Simulation summary

Task: estimate the r2SCAN+U result for Ni8Bi8O23 (Pmc21).
Answer: largest atomic moment 1.67 μB, magnetisation 0.00 T and lead of parallel spins over the best other order -11 meV per magnetic atom

Q: What does DFT (r2SCAN) give for FeCo2Si (Fm-3m)?
A: The largest atomic moment is 3.10 μB, the magnetisation is 1.59 T and the size of the spin polarisation at Fermi level is 70 %.
Experiment gives it an ordered moment of 2.6 μB (L2_1 full Heusler, for Fe, 300 K, XMCD at L2) and a saturation magnetisation of 1.508 T (L21).

Task: estimate the r2SCAN+U result for Mn7MgCu8O16 (P-1).
Answer: largest atomic moment 3.44 μB, magnetisation 0.86 T, size of the spin polarisation at Fermi level 100 % and lead of parallel spins over the best other order 5 meV per magnetic atom

Q: What does DFT (r2SCAN) give for Ag2CoFe (P4/mmm) (remark: the magnetic order is undecided)?
A: The largest atomic moment is 3.05 μB, the magnetisation is 0.00 T, the size of the spin polarisation at Fermi level is 0.00 % and the lead of parallel spins over the best other order is -1 meV per magnetic atom.

Q: What does hybrid DFT (HSE06) give for Cu3TeS2 (C2/m)?
A: The largest atomic moment is 0.18 μB and the magnetisation is 0.06 T.

Task: estimate the hybrid DFT (HSE06) result for V4Nb4CaBa7O24 (P1).
Answer: largest atomic moment 1.49 μB, magnetisation 0.00 T and lead of parallel spins over the best other order -17 meV per magnetic atom

Task: estimate the DFT (r2SCAN) result for UCaSb2 (R-3m).
Answer: largest atomic moment 2.40 μB, magnetisation 0.00 T and lead of parallel spins over the best other order -10 meV per magnetic atom

Task: estimate the DFT (r2SCAN) result for perovskite RhSrO3 (Pnma).
Answer: largest atomic moment 0.50 μB, magnetisation 0.19 T, size of the spin polarisation at Fermi level 100 % and lead of parallel spins over the best other order 27 meV per magnetic atom